DFT results

crystal & symmetry & case & method & result & experiment \\
\hline
KH2Cl3 & Imm2 & - & r2SCAN+rVV10 & volume 22.2 Å³ per atom & - \\
Mn3UB2 & P6/mmm & - & r²SCAN & net magnetic moment 0.62 μB per atom & - \\
Ca2YNbO6 & P21/c & - & HSE & computed least direct gap 5.11 eV; computed band gap with spin-orbit coupling 5.03 eV & - \\
barium metatitanate & P63/mmc & (10-10) surface plane & r2SCAN+rVV10 & surface energy 1.04 J/m² & - \\
2H-niobium(IV) sulfide & - & - & r²SCAN & share of sunlight that a flat surface absorbs 68 %; plasmonic quality −ε1/ε2 at 633 nm 0.00; reflectance at 633 nm 24 %; transmittance of daylight through a film 10 nm thick 67 % & - \\
zinc-blende aluminium arsenide & F-43m & uniaxial [111] strain of -1% & GFN1-xTB (tight binding) & volume 21.6 Å³ per atom & unstrained AlAs (F-43m): volume = 22.67 Å³/atom (diffraction) \\
cesium hexachloroplutonate(IV) & P-3m1 & - & r2SCAN+rVV10 & net magnetic moment 0.44 μB per atom & - \\
RhCoY2B4 & Pmn21 & - & r²SCAN & density 6.63 g/cm³; cohesive energy 6.02 eV/atom; states at Fermi level 0.14 per eV per atom & - \\
NaVWO6 & P-1 & ion: Na, by: vacancy, directions: 1 & r2SCAN (on a learned potential's structures, which DFT didn't relax again where its forces were small, with any size correction from that potential's own relaxations) & migration barrier for Na by vacancies 1.00 eV & - \\
NaNiMnO4 & P21/m & - & r2SCAN+U & formation energy -1.62 eV per atom & - \\
Nb2BN & Cmcm & - & anisotropic Eliashberg theory in PBEsol & superconducting temperature by anisotropic Eliashberg theory 8.4 K & - \\
perovskite potassium trifluoronickelate & Pm-3m & - & harmonic phonons (r2SCAN+U, with PBE+U's Born charges) & lowest optical phonon at Γ (negative if imaginary) by r2SCAN+U 139 cm⁻¹; highest phonon at Γ without the LO shift by r2SCAN+U 446 cm⁻¹; lowest phonon among the waves that double the cell (negative if imaginary) by r2SCAN+U 79 cm⁻¹; most imaginary phonon (negative, or 0 if there is none) by r2SCAN+U 0 cm⁻¹; top of the phonon spectrum by r2SCAN+U 542 cm⁻¹; mean phonon frequency by r2SCAN+U 236 cm⁻¹ & highest zone-centre phonon = 458 cm⁻¹ (cubic perovskite, highest of three infrared-active f1u modes, infrared absorption) \\